DFT results

Compound, Space group, System, Method, Remark, Result, experiment
Br6GaLi2Sc, R3, -, r2SCAN+rVV10, -, energy above hull 67 meV/atom; cohesive energy 3.48 eV/atom; density 3.82 g/cm³, -
Ru2SiW, P4/mmm, -, r²SCAN, -, nearest neighbours (Ru–Si) 2.48 Å; nearest neighbours (Ru–W) 2.75 Å, -
CaFeO2, R-3m, -, r2SCAN+U, -, energy of formation -2.34 eV per atom, -
K2GePoO6, R3, -, r²SCAN, -, electron mass (in the ab plane) 0.49 m_e; electron mass (along c) 1.6 m_e, -
AgCrLiO4, I-4, uniaxial strain ∥ [001]: +2.4%, HSE06, -, volume 15.0 Å³ per atom, -
Be2Cd3STe4, Imm2, -, PBEsol, -, mean electron mass 0.13 electron masses, -
amorphous Na0.2222Si0.2222O0.5556, -, "Cr dopant on a Si site, arithmetic mean over sites", HSE06, this method failed its lab check; a learned potential made the glass; HSE06 spreads holes too much in silica, transition level above valence band (+1/0) 1.27 eV; transition level below conduction band (+1/0) 3.95 eV; transition level above valence band (0/-1) 3.39 eV; transition level below conduction band (0/-1) 1.83 eV; transition level above valence band (-1/-2) 4.99 eV; transition level below conduction band (-1/-2) 0.22 eV, -
O19Re4Sr7, C2/m, -, HSE06, -, sizes of the largest moments within atomic spheres (Re) 0.42 μB, -
CuFeO2, I41/amd, -, r2SCAN+U, -, largest atomic moment 3.92 μB; magnetisation 0.00 T; lead of parallel spins over the best other order -124 meV per magnetic atom, "CuFeO2 (delafosite, R-3m): ordered moment 4.4 μB (for Fe); CuFeO2 (delafossite, rhombohedral, R-3m): saturation moment per atom 1.25 μB (powder, in a saturating field, 8 K, pulsed-field magnetization)"
Li2O3Pb, C2/c, -, r²SCAN, -, shear modulus 42.3 GPa; Young's modulus 109 GPa; Poisson ratio 0.28; density 6.88 g/cm³; hydrostatic bulk modulus 82.6 GPa; universal anisotropy index 2.8, -
Ag2Mo3Te6, C2/m, -, r2SCAN+rVV10, -, volume 23.9 Å³ per atom, -
Au2Pt7Y3, R-3m, -, r²SCAN, -, volume 18.7 Å³ per atom, -